crystal, symmetry, system, experimental value, functional, result
Ag2CoV2Se6, No. 12, -, -, HSE, calculated Eg 0.69 eV
Hf2PdPt5, No. 55, -, -, r²SCAN, magnitude of CQ(Pd) 101 MHz; highest nuclear quadrupole resonance frequency of palladium 30.2 MHz
MnNbO3F, No. 11, -, -, r²SCAN+U, highest spin moment in any atom-centred sphere 4.11 μ_B
Bi2Se3, No. 167, "Ti dopant on a Bi site, site fraction 1/12", "undoped Bi2Se3 (rhombohedral, R-3m): band gap 0.3 eV (single crystal)", DFT-LDA, calculated max. energy gap near EF 0.537 eV; calculated E_LUMO − E_HOMO 0.000 eV
SrCuSbSe3, P21/m, -, -, r²SCAN+rVV10 shifted to the HSE06 gap, calculated absorption edge offset above Eg 0.49 eV; energy at which direct absorption first reaches 10 per micrometre 2.54 eV; 589 nm absorption coefficient due to k-conserving transitions 1.7 per μm; ideal solar conversion efficiency of a 0.5 micron thick PV cell without phonon-assisted absorption 19.1 %
Cs2CaH4, No. 139, -, -, "PBEsol ΔSCF, scaled to measurement", estimated lowest 4f→5d absorption energy of Ce³⁺ 2.41 eV
half-Heusler LiMgP, -, -, -, RPA@r²SCAN, formation enthalpy -0.93 eV per atom
KCu2BS3, No. 62, (011) face, -, r²SCAN+rVV10, surface ionization energy 4.36 eV
Zr3Pd2CuAl3, No. 189, -, -, r²SCAN, number of 3p electrons per aluminum atom in filled states 2.5; centre of gravity of the occupied Al 3p states with respect to the Fermi energy -3.04 eV
Cd2ZnS3, No. 44, at a temperature of 300 K, -, r²SCAN, median mean free path of heat-carrying phonons 150 nm; median heat-carrier speed 2.1 km s⁻¹; median lifetime of the phonons responsible for heat conduction 64 ps
La4Mg3Ga, R-3m, +1.5% uniaxial strain along [1-100], -, MACE-MPA-0 (machine-learned potential), lowest zone-centre optic mode frequency (negative when imaginary) 57.09 cm-1
Ba4Mo3O10, I4/mmm, -, -, r²SCAN, magnetic moment 0.00 μ_B/atom